Computed values

At the r²SCAN + spin-orbit coupling level, Tl3Mn2VF9 (space group P-3m1) shows a magnetocrystalline anisotropy energy per unit volume of -0.033 MJ/m³, a MCA energy of -0.015 meV per magnetic atom and a spin magnetization of 0.15 T.
According to Boltzmann equation in r²SCAN+rVV10, Hg2CdTe2S (space group Imm2, No. 44) (temperature: 300) has an average phonon broadening relative to mode frequency at 300 K from the BTE with the r2SCAN functional of 7.87 % and a ratio of coherence conductivity κc to total lattice thermal conductivity κL at 300 K (BTE with the r2SCAN functional) of 15.17 %.
According to r²SCAN+U, Cu3NiO6 (space group Cmmm) has a Cu 3d PDOS at EF (states/eV/Cu atom) of 0.18, a Ni 3d PDOS at EF (states/eV/Ni atom) of 0.12 and an O 2p PDOS at EF (states/eV/O atom) of 0.19.
According to r2SCAN meta-GGA, MnFe3Rh4 (space group P4/mmm, No. 123) has an abs. cross section per particle volume (small sphere in water, 400–700 nm) of 9.7 μm²/μm³ and an abs. cross section per particle volume (small sphere in water, 700–1350 nm) of 3.9 μm²/μm³.
According to r²SCAN+rVV10, K2AgYBr6 (space group P21/c, No. 14) has a potassium 3p occupation number per atom of 6.0, a centroid of the occupied K 3p PDOS (E_VBM = 0) of -12.32 eV, a silver 4d occupation number per atom of 9.9, a centroid of the occupied Ag 4d PDOS (E_VBM = 0) of -1.80 eV, an yttrium 4d occupation number per atom of 1.7 and a bromine 4p occupation number per atom of 5.5.
According to r2SCAN meta-GGA, Mn3Si (space group Pmmn) has a volume of 12.5 Å³/atom. Measurements on Mn3Si (Fm-3m) find a volume of 11.71 Å³/atom (diffraction).
At the r²SCAN+U level, Bi2CdCoO6 (space group P1, No. 1) shows a modulus of the Co atomic spin moment with SO coupling of 2.61 μB.
According to r²SCAN + spin-orbit coupling, holes in Al4CO4 (space group Cmc21, No. 36) (remark: The holes are so heavy that they may hop rather than move in bands, which the calculation assumes) has a maximum power factor per unit relaxation time (PF/τ) at 300 K of 14 ×10¹⁰ W/(m K² s), a maximum power factor per unit relaxation time (PF/τ) at 600 K of 14 ×10¹⁰ W/(m K² s) and a maximum power factor per unit relaxation time (PF/τ) at 900 K of 13 ×10¹⁰ W/(m K² s).
At the r2SCAN meta-GGA level, a random alloy of Ga0.933B0.067N (space group P63mc, No. 186) shows a formation energy of -0.64 eV/atom.
According to r2SCAN meta-GGA, SrLa2Sc2O7 (space group I4/mmm, No. 139) has an energy separation between the two highest valence bands of 0.00 eV.
According to r2SCAN meta-GGA, Sr2MgRh3Zn4 (space group P-4m2, No. 115) has a λ_dip (reflectance) of 440 nm and a minimum reflectance of the dip of 52 %.
According to DFT-LDA, NiPdIn4 (space group P4/mmm) has a DOS near EF (about ±0.2 eV) of 0.433 states/eV per atom.
According to r²SCAN + spin-orbit coupling, electrons in CsAlO2 (space group Fd-3m, No. 227) has a largest ratio of power factor to scattering time at 300 K with a thermopower of at least 100 μV/K in magnitude of 2.5 ×10¹⁰ W/(m K² s).
According to Stillinger-Weber (force field), Cd3Zn2STe4 (space group Cm, No. 8) (-3.6% isotropic strain within the (010) plane) has a lowest Γ-point phonon frequency excluding acoustic modes (imaginary reported as negative) of 58.64 cm-1.
According to r²SCAN+U, Cu2Te2O5Cl2 (space group P-4, No. 81) has a maximum integrated spin magnetization within an atomic sphere of 0.68 μB and a relative energy of the lowest-lying non-altermagnetic spin structure (lowest altermagnet taken as zero) of -1.3 meV per magnetic atom. Experimentally, it has an ordered moment of 0.88 μB (single crystal, for Cu, 2 K, single-crystal neutron diffraction with polarimetry).
At the DD-RSH-CAM level, a Cl monovacancy (V(Cl)) in WO2Cl2 (space group Pmc21, No. 26) (remark: further charges may be stable) shows an E(+/0) - E_VBM of 3.26 eV and a donor ionization energy (+/0) of 1.38 eV.
At the DFT-LDA level, Cs6Li9S2Br13 (space group P1) (far pair) shows a total magnetic moment per cell of 2 μB and a highest spin moment of any atom of 0.373 μB.
At the r²SCAN+rVV10 level, C16H14CuIN2S3 (space group P-1, No. 2) shows a carbon 2p occupation number per atom of 2.7, a centroid of the occupied C 2p PDOS (E_VBM = 0) of -6.22 eV, a sulfur 3p occupation number per atom of 3.8, a centroid of the occupied S 3p PDOS (E_VBM = 0) of -4.23 eV, an iodine 5p occupation number per atom of 5.6 and a centroid of the occupied I 5p PDOS (E_VBM = 0) of -2.20 eV.
According to WC, Na3SeO4F (space group I4/mcm, No. 140) (remark: doubtful: it includes the strain energy of another functional's geometry) has a formation energy of -1.60 eV/atom.
At the r²SCAN shifted to the HSE06 gap level, CdTcO4I (space group C2/m, No. 12) shows a zero-frequency electronic refractive index of 2.05, a high-frequency dielectric constant ε∞ of 4.20, a refractive index at a wavelength of 589 nm of 2.21, an optical birefringence (λ → ∞) of 0.101, a Δn at 589 nm of 0.091 and a direct absorption edge (α = 1 μm⁻¹) of 2.40 eV.
According to r2SCAN meta-GGA, Ir5Pt (space group P4/mmm, No. 123) has a Bader partial charge averaged over Ir sites of 0.03 e and a Bader partial charge averaged over Pt sites of -0.13 e.
According to r²SCAN with HSE06 band edges, S on O's site in HfAs8O18 (space group C2/c) (site 8f at 0.2 0.44 0.56) (remark: further charges may be stable) has an E(+/0) - E_VBM of 1.10 eV and a donor ionization energy (+/0) of 4.04 eV.
At the SG4 level, BeCd3Se2Te2 (space group Pmm2, No. 25) (with the lattice vectors of BeHg3Se2Te2) shows an absorption edge at α = 10 μm⁻¹ of 2.137 eV, an optical reflectivity at a wavelength of 589 nm of 29.11 %, a refractive index at a wavelength of 589 nm of 3.278, an imaginary part of the refractive index at 589 nm of 0.442, a refractive index at a wavelength of 193 nm of 1.599 and an imaginary part of the refractive index at 193 nm of 2.141.
At the r2SCAN meta-GGA level, Ni4Ge3Te (space group Pmm2, No. 25) shows a calculated VBM–CBM gap of 0.00 eV.